Computed values

r2SCAN meta-GGA run on CsAgCl2 in R-3m finished: average volume per atom = 30 Å³/atom; vs experimental value: CsAgCl2 (Cmcm): volume = 29.84 Å³/atom (diffraction)
DFT (PBE) run on BaCaAl2O5 in P4/mmm finished: net spin moment = 0.0 Bohr magnetons per atom
r2SCAN meta-GGA run on ThPaPt₂P₂ in P6̄m2 finished: density = 12.88 g/cm³, cohesive energy (E_coh) = 6.43 eV/atom, density of states at the Fermi energy = 0.744 per eV per atom
BLYP run on L12 Ag₃Mg finished: average volume per atom = 19 Å³/atom; vs experimental value: volume = 17.34 Å³/atom (diffraction)